Calculated properties

HSE06 hybrid DFT run on Sr₂GeTe₂F₂ in P4̄m2 finished: mean atomic volume = 26.3 Å³ per atom
r2SCAN meta-GGA run on Zr6In2N in P4/mmm, +1% uniaxial strain along [110] finished: mean atomic volume = 20.2 Å³ per atom
r2SCAN meta-GGA run on Zr₂InC in Cmcm finished: mean atomic volume = 17.9 Å³ per atom
r²SCAN+U run on MnFeGaO₄ in Imma finished: mean atomic volume = 10.9 Å³ per atom
r2SCAN meta-GGA run on PdCo₃ in P6₃/mmc, parallel (FM) spin order finished: mean atomic volume = 11.9 Å³ per atom
r2SCAN meta-GGA run on SrPd₂F₁₁ in I4/mcm finished: mean atomic volume = 15.1 Å³ per atom
DFT (PBEsol) run on MgCdGe₂As₄ in C2, C2 configuration finished: mean atomic volume = 24.8 Å³ per atom
SCAN run on Na3Ag3Sb2 in R-3m finished: mean atomic volume = 25.4 Å³ per atom
DFT (PBEsol) run on Pt₂PbGa₂ in P6₃/mmc finished: mean atomic volume = 19.1 Å³ per atom
r2SCAN meta-GGA run on BaBiMgF₇ in P2₁/c finished: mean atomic volume = 14.7 Å³ per atom
DFT (PBEsol) run on IrCo₂Ni₈ in C2/m, uniaxial [010] strain of -1% finished: mean atomic volume = 10.7 Å³ per atom
r2SCAN meta-GGA run on TaNiSi in F4̄3m, at 10 GPa finished: mean atomic volume = 14.2 Å³ per atom
r²SCAN+rVV10 run on Co₃IrNi₂ in P2/m finished: mean atomic volume = 11.3 Å³ per atom
r2SCAN meta-GGA run on Hf₄Ti₃Nb in Pmm2 finished: mean atomic volume = 19.9 Å³ per atom
DFT (PBEsol) run on Sr₂Mg₂ZnCu₃Si₄ in Cm finished: mean atomic volume = 18.2 Å³ per atom
PET-OMat-S+D3(BJ) (machine-learned potential) run on Hg2SO4 in P2/c, -2.4% uniaxial strain along [010] finished: mean atomic volume = 17.2 Å³ per atom; vs experimental value: unstrained Hg2SO4 (P2/c): volume 16.59 Å³/atom (295 K, diffraction)
r²SCAN+rVV10 run on Ag₂HgSiTeS₃ in Cm finished: mean atomic volume = 23.7 Å³ per atom
r2SCAN meta-GGA run on K₂CuP₂O₇ in Pnma finished: mean atomic volume = 14.9 Å³ per atom; vs experimental value: K2CuP2O7 (P-421m): volume 14.76 Å³/atom (100 K, diffraction)
SevenNet-l3i5 (machine-learned potential) run on PtSn₃S₆Se₂ in C2 finished: mean atomic volume = 24.2 Å³ per atom
r²SCAN+rVV10 run on Ni₄InSn₂Sb in Pmm2 finished: mean atomic volume = 16.0 Å³ per atom
r2SCAN meta-GGA run on TmZrNi8As4 in Cmmm finished: mean atomic volume = 13.4 Å³ per atom
MACE-MPA-0 (machine-learned potential) run on BaCu₂O₂ in I4₁/amd finished: mean atomic volume = 16.9 Å³ per atom; vs experimental value: volume 16.48 Å³/atom (diffraction)
r2SCAN meta-GGA run on Nb₂V₃Cr in R3̄m finished: mean atomic volume = 14.8 Å³ per atom
r²SCAN+rVV10 run on HgRuBr₂F₄ in C2/m finished: mean atomic volume = 17.6 Å³ per atom
r2SCAN meta-GGA run on antiperovskite Mn₃HgN finished: mean atomic volume = 13.8 Å³ per atom
r²SCAN+rVV10 run on CsZnScTe2Se in Cmcm finished: mean atomic volume = 31.0 Å³ per atom
r²SCAN+U run on Li₄Fe₃V₃W₂O₁₆ in P1 finished: mean atomic volume = 10.5 Å³ per atom
r2SCAN meta-GGA run on BaLaMnS₄ in Cmcm finished: mean atomic volume = 23.7 Å³ per atom
r²SCAN+rVV10 run on Bi2SnTe4 in R-3m finished: mean atomic volume = 33.9 Å³ per atom
r2SCAN meta-GGA run on calcite-type AlBO3 in R-3c finished: mean atomic volume = 7.9 Å³ per atom; vs experimental value: volume 7.91 Å³/atom (diffraction)
DFT-LDA run on alpha-NaFeO2-type SrHfN2 in R-3m, -1% biaxial strain in the (0001) plane finished: mean atomic volume = 13.5 Å³ per atom
r²SCAN+rVV10 run on C10H10N4 in P-1 finished: mean atomic volume = 8.9 Å³ per atom; vs experimental value: volume 9.65 Å³/atom (298 K, diffraction)